First-principles data

Q: What does r2SCAN+rVV10 give for Sr2GaSiP in P2_1/m (evaluated at temperature T = 300 K)?
A: The intragranular κ_lat along the a axis (grain size 100 nm) is 1.3 W/mK, the κL along b in a single 100 nm grain is 3.7 W/mK and the phonon thermal conductivity in the c direction inside one 100 nm grain is 1.3 W/mK.

Q: What does r2SCAN give for BiMg2ScO6 in R3 (remark: signs depend on the cell's orientation)?
A: The d33 (SHG) is 10.6 pm/V, the d22 (SHG) is -8.02 pm/V, the d31 (SHG) is -3.18 pm/V and the d11 (SHG) is 2.76 pm/V.

Task: estimate the PBEsol result for CeCoGe3 in I4mm.
Answer: average volume per atom 17.4 Å³ per atom
When it is measured, the volume is 18.34 Å³/atom (diffraction).

Q: What does r2SCAN+rVV10 give for Bi2Te2Cl in C2/m?
A: The calculated electronic band gap Eg with SOC included is 0.00 eV.

Q: What does PBEsol give for Co2Pt in I4/mmm?
A: The a-axis length is 2.630 Å, the cell parameter along the c axis is 10.52 Å, the crystal density is 14.29 g/cc, the avg. NN distance rNN is 2.483 Å and the closest atom–atom distance is 2.409 Å.

Q: What does r2SCAN give for Pd2AgGa6 in C2/m?
A: The Pd-4d N(EF) per eV per Pd atom is 0.23, the Ag-4d N(EF) per eV per Ag atom is 0.087, the Ga-4s N(EF) per eV per Ga atom is 0.052 and the Ga-4p N(EF) per eV per Ga atom is 0.29.

Task: estimate the r2SCAN result for Chevrel phase LiMo6Se8.
Answer: 15 component of the elastic stiffness tensor in Voigt notation -2.5 GPa

Q: What does r2SCAN give for Li2MgHgF6 in R3 (ε_[0001] = +1%, uniaxial)?
A: The ε(0) is 8.8.

Q: What does r2SCAN give for Rb2ZnSiTe4 in I-42m (temperature: 300)?
A: The maximum directional lattice thermal conductivity at 300 K from the Boltzmann transport equation with r2SCAN is 1.80 W/mK, the isotopically pure average lattice thermal conductivity at 300 K (r2SCAN, BTE) is 1.05 W/mK, the four-phonon (4ph) share of scattering among the phonons responsible for heat transport at 300 K from the Peierls–Boltzmann equation in r2SCAN is 13.0 %, the MFP below which phonons contribute 50% of κ_lat at 300 K (r²SCAN, BTE) is 10.6 nm, the a-axis lattice thermal conductivity at 300 K (r2SCAN, phonon BTE) is 0.64 W/mK and the lattice thermal conductivity along the b axis at 300 K (BTE, r2SCAN) is 0.64 W/mK.

Q: What does HSE06 give for Bi on Al's site in amorphous Al2O3 (remark: this method missed its lab check; a learned potential made the glass)?
A: The SD of vertical charge transition level from E_VBM across defect sites (q: +2 → +1) is 0.52 eV, the SD of vertical charge transition level from E_VBM across defect sites (q: +1 → 0) is 0.45 eV and the SD of vertical charge transition level from E_VBM across defect sites (q: -1 → 0) is 0.57 eV.

Q: What does r2SCAN give for Ti4RhC2S in P-6m2?
A: The 400–700 nm absorption cross section per volume of a sphere in water in the small-particle limit is 13 μm²/μm³ and the 700–1350 nm absorption cross section per volume of a sphere in water in the small-particle limit is 5.7 μm²/μm³.

Q: What does r2SCAN give for K4P2S6·4H2O in P21/c?
A: The rigidity modulus is 8.9 GPa, the E is 23.3 GPa, the ν is 0.31, the crystal density is 1.98 g/cc, the bulk modulus is 20.6 GPa and the universal anisotropy is 1.1.

Task: estimate the r2SCAN result for NbO(PO4) (niobium oxyphosphate) in Pnma.
Answer: minimum P–O interatomic distance 1.53 Å and minimum Nb–O interatomic distance 1.78 Å

Task: estimate the r2SCAN+rVV10 result for La6P3OS2 in C2/m.
Answer: La 5d electron count per atom (filled states) 1.9, EF-referenced center of mass of the occupied La 5d partial DOS -2.94 eV, La 4f electron count per atom (filled states) 0.2, EF-referenced center of mass of the occupied La 4f partial DOS -2.43 eV, P 3p electron count per atom (filled states) 3.7 and EF-referenced center of mass of the occupied P 3p partial DOS -2.51 eV

Task: estimate the r2SCAN+SOC result for HfNiRhPt in Pmmm.
Answer: Hf orbital moment for magnetization along the c axis -0.004 μB, Pt orbital moment for magnetization along the c axis 0.034 μB, m_orb(Hf) for M ∥ b -0.004 μB and m_orb(Ni) for M ∥ b 0.031 μB

Task: estimate the r2SCAN result for TiMnFe2 in P4/mmm.
Answer: worst-axis ρ0λ 11.0 ×10⁻¹⁶ Ω m² and transport spin polarization -16 %